compound  space group  system  theory  remark  result  expt.
Y3LaS6  P21/m  -  r2SCAN  -  pressure coefficient of the highest-frequency mode 5.8 cm-1/GPa; mode Grüneisen parameter of the highest-frequency phonon 1.25; γ_min for phonon modes with ω ≥ 50 cm-1 -0.1; K 74 GPa  -
MgGeP2  I-42d  -  r²SCAN + SOC  -  undoped conductivity σ divided by scattering time τ at 900 K 0.00019 ×10¹⁸ per Ω m s  -
ThAg2Cs2Se4  C2/m  -  r²SCAN+rVV10  -  ΔE_hull 0.0 meV atom⁻¹; cohesive energy Ec 4.12 eV per atom; density 6.25 g/cm3; formation energy E_f calculated with spin–orbit coupling (SOC) -1.330 eV per atom  -
palladium(II) selenide (PdSe)  P42/mbc  -  r²SCAN+rVV10  -  atomic volume 19.8 Å³ per atom  volume 19.50 Å³/atom (153 K, diffraction)
AuCu3La2  Fmmm  -  r2SCAN  -  dNN(Cu–Cu) 2.45 angstrom; minimum Cu–Au interatomic distance 2.62 angstrom; minimum La–Cu interatomic distance 3.12 angstrom; minimum La–Au interatomic distance 3.19 angstrom  -
GaPtScGe  Cmc21  -  r2SCAN  -  ⟨q_Bader⟩(Sc) 1.59 e; ⟨q_Bader⟩(Pt) -1.51 e; ⟨q_Bader⟩(Ga) 0.16 e; ⟨q_Bader⟩(Ge) -0.23 e  -
Al2Si2O7  C2/m  antisite aluminum on the silicon sublattice (Al_Si)  r²SCAN with HSE06 band edges  The perfect crystal gains by a distortion that a defect or a carrier set off in another calculation, so it is probably unstable at 0 K, and these numbers are for the undistorted form  unpaired-spin count for q = +2 1; unpaired-spin count for q = +1 0.00; unpaired-spin count for q = 0 1; unpaired-spin count for q = -1 0.00  -
potassium hexafluoroarsenate (KAsF6)  R-3  (11-20) surface, outermost layer F, subsurface F and F, from the bulk band edges  HSE06  -  surface electron affinity 3.27 eV  -
amorphous Si51La34B15 oxide  -  -  r²SCAN+rVV10  a learned potential made the glass  density 3.999 g/cm3; Young's modulus E 67.406 GPa; average cation coordination number 4.973; avg. bond length 2.047 angstrom; per-atom formation energy -3.212 eV per atom  -
zinc-blende gallium antimonide  -  -  QSGW  -  theoretical band gap Eg 0.99 eV  band gap 0.67 eV (zincblende, 300 K)
lanthanum aluminate (LaAlO3)  Imma  -  HSE06  -  theoretical band gap Eg 5.22 eV  LaAlO3 (perovskite, R-3c): band gap 5.6 eV
Zr3SeS5  P31m  -  r²SCAN+rVV10  -  atomic volume 23.4 Å³ per atom  -